DFT results

[r2SCAN meta-GGA] Cd1 Cu2 Te4 Zr1 in Aem2 (remark: doubtful: the cell is unstable against strain in DFT): G_VRH = 10.43 GPa, Hill Young's modulus EH = 29.08 GPa, Poisson's ratio from the Hill-averaged bulk and shear moduli = 0.395, aggregate compressional wave velocity VP = 3.226 km s⁻¹, transverse sound velocity vt of the polycrystalline aggregate = 1.346 km s⁻¹, elastic-constant Debye temperature TD = 145.3 K
[r2SCAN+U] As2 Cr1 O8 Ra1 in C2/m: conduction-band density-of-states effective mass = 6.1 m_e, effective density of states for electrons at room temperature = 3.8e+20 cm⁻³, separation between the lowest conduction band and the next one of the same spin = 1.87 eV, hole mass = 11 m_e, DOS effective mass m*_DOS (holes) = 7.9 m_e, effective valence band density of states (300 K) = 5.6e+20 cm⁻³
[r2SCAN meta-GGA] Ba5 Rh2 Zn5 in C2/m: width of the hyperbolic region = 0.00 eV, mean imaginary part of the interband dielectric function from 800 to 2500 nm = 30
[Meep, on r2SCAN] Sc2 Se1 Si1 in I4_1/amd: wire-grid polarizer extinction ratio at 193 nm = 23.6 dB, TM transmittance of the wire-grid polarizer at 193 nm = 28 %
[r2SCAN+U] Cr1 O6 Pd1 Sb1 in P4_2nm: B0 = 223 GPa
[r2SCAN+rVV10] P2_1/m Ir4Si5(001)/Pnma antimony trisulfide (100): smallest cross-interface atomic separation = 2.10 Å, interfacial dipole = -0.64 eV
[r2SCAN meta-GGA] Mg2 Zn1 in Pnma: plasma frequency ωp = 6.59 eV, rms Fermi velocity ⟨v_F²⟩^(1/2) = 9.44 ×10⁵ m/s, product of resistivity and mean free path = 11.3 ×10⁻¹⁶ Ω m², lowest free-carrier plasma energy = 6.47 eV, Drude plasma energy (maximum over directions) = 6.75 eV, figure of merit ρλ along the optimal transport axis = 11.2 ×10⁻¹⁶ Ω m²
[r2SCAN+SOC] Cu2 Ga3 La1 in P6/mmm: electronic density of states near the Fermi level (within about 0.2 eV) = 0.282 states/eV per atom
[r2SCAN meta-GGA] Ga1 N2 Zr3 in P6_3/mmc: Tc with μ* = 0.10 = 6.4 K, Tc with μ* = 0.16 = 2.8 K
[r2SCAN meta-GGA] Hf1 Zn8 (100) surface in I4/mmm, 8.3 Å film: surface energy per unit area = 1.05 J m⁻²
[r2SCAN+rVV10] As3 Pt1 Sr2 in Fmmm: ⟨q_Bader⟩(Sr) = 1.44 e, ⟨q_Bader⟩(Pt) = -0.97 e, ⟨q_Bader⟩(As) = -0.64 e
[SG4] Au6 Ca1 Zn6 in P6/mmm: electronic density of states near the Fermi level (within about 0.4 eV) = 0.330 states/eV per atom
[r2SCAN+rVV10] Au3 Sb1 Sr1 in Cmcm: plasma frequency ωp = 2.92 eV, rms Fermi velocity ⟨v_F²⟩^(1/2) = 4.73 ×10⁵ m/s, product of resistivity and mean free path = 29.3 ×10⁻¹⁶ Ω m², lowest free-carrier plasma energy = 2.82 eV, Drude plasma energy (maximum over directions) = 2.97 eV, figure of merit ρλ along the optimal transport axis = 25.7 ×10⁻¹⁶ Ω m²
[r2SCAN meta-GGA] Ni2 Pr7 Si5 in Pnma: Ni–Si nearest-neighbor distance = 2.37 Å, Pr–Ni nearest-neighbor distance = 2.92 Å, Pr–Si nearest-neighbor distance = 3.04 Å
[r2SCAN+rVV10 shifted to the HSE06 gap] Ba4 S11 Sb2 Si1 in Cmc2_1: static refractive index n(0) = 2.47, ion-clamped dielectric constant = 6.09, index of refraction at 589 nm = 2.66, static electronic birefringence = 0.103, Δn(589 nm) = 0.151, direct absorption onset at α = 1 μm⁻¹ = 2.70 eV
[r2SCAN+rVV10] zinc(0001) on top of carbon(0001) (graphite type): interface spacing = 3.52 Å
[r2SCAN meta-GGA] Er1 Pt1 Zn1 (001) surface in Pnma, Er-terminated, with Pt beneath: change in distance of the outermost Er atoms from the slab midplane on relaxation = -0.14 Å
[r2SCAN meta-GGA] Cl8 S3 Se1 Sn2 Zn4 in P2/c: crystallographic density Dx = 3.36 g cm⁻³, energy above the lowest-energy combination of other phases = 32 meV/atom, cohesive energy = 2.95 eV atom⁻¹
[r2SCAN meta-GGA] Al1 Co1 Ga1 in Cc: largest atomic magnetic moment = 0.41 μ_B, spin polarization ratio at the Fermi energy (absolute value) = 0.00 %
[r2SCAN meta-GGA] Ca2 Fe3 Si4 in Cmcm (remark: the magnetic order is undecided): largest atomic magnetic moment = 2.41 μ_B, μ_0M_s = 0.52 T, spin polarization ratio at the Fermi energy (absolute value) = 19 %, ferromagnetic stabilization energy relative to the lowest competing magnetic order = 3 meV per magnetic atom
[SevenNet-l3i5 (machine-learned potential)] Al1 Nb1 O6 Sr2 in I4/mmm, P4/mmm order with 100% unlike pairs: configurational energy relative to the ordered P4/mmm structure containing 33% unlike pairs = -58.12 meV/atom
[r2SCAN meta-GGA] Au8 Ta1 Ti1 in Cmmm: electronic density of states near the Fermi level (within about 0.2 eV) = 0.493 states/eV per atom
[r2SCAN meta-GGA] UMnAl2 in Cmcm: μ_0M_s = 0.20 T, spin polarization at the Fermi level = 76 %
[r2SCAN with HSE06 band edges] Cs1 Ho1 K2 O8 P2 in P-3m1, N_{O}, site 6i at 0.18 0.82 0.66, in the growth that favours it most: formation energy for EF in the middle of the band gap = 1.36 eV
[r2SCAN+rVV10] RbBa2P5O15 in Pc: B0 = 47 GPa
[r2SCAN meta-GGA] Al1 Au4 Ga2 Sr1 in R-3m: width of the hyperbolic region = 0.00 eV, mean imaginary part of the interband dielectric function from 800 to 2500 nm = 46
[r2SCAN meta-GGA] BaY2Si3O10 in P21/m: electron effective mass = 0.49 m_e
[GAM] Ga1 O4 Ta1 in Pnc2, Ta_{Ga}^{0}, 24-atom cell: calculated largest energy gap near the Fermi level = 2.513 eV, calculated energy separation between the highest filled and lowest empty states = 0.576 eV [observed: undoped Ga1 O4 Ta1 (P2/c): band gap 4.61 eV (powder, diffuse reflectance)]
[HSE06 hybrid DFT] RbHoCdSe3 in Cmcm (remark: 4f levels left out): calculated smallest direct band-gap energy Eg,dir = 3.01 eV, calculated band gap including spin-orbit coupling = 2.89 eV
[r2SCAN meta-GGA] TaNb3Co4P4 in Pm, at 3 GPa: electronic density of states near the Fermi level (within about 0.4 eV) = 0.665 states/eV per atom
[r2SCAN+rVV10] ordered SnSe1.5S0.5 in P-1: elastic stiffness constant C44 = 37.5 GPa, elastic stiffness constant C55 = 14.8 GPa, elastic stiffness constant C66 = 13.1 GPa, elastic stiffness constant C14 = 0.1 GPa, elastic stiffness constant C15 = 2.0 GPa, elastic stiffness constant C16 = -0.3 GPa
[r2SCAN+U] F9 In1 Tl3 V2 in C2/m: largest sphere-integrated spin magnetic moment = 1.86 μ_B